Computed values

Measurements on Ti (P63/mmc) find a plasma energy of 2.52 eV (Drude fit by eye to infrared optical constants). When face-centered cubic titanium is calculated with r²SCAN, the density of states N(E) averaged over approximately EF ± 0.2 eV is 1.570 states/eV per atom, the average Fermi velocity is 3.472 10⁵ m/s, the isotropically averaged Drude plasma energy is 5.648 eV and the (ρλ)_avg over directions is 5.907 10⁻¹⁶ Ω m².

When breithauptite (nickel antimonide) (P63/mmc, #194) (+3% uniaxial strain along [0001], other dimensions held) is calculated with WC, the density of states N(E) averaged over approximately EF ± 0.2 eV is 0.499 states/eV per atom and the average Fermi velocity is 6.306 10⁵ m/s.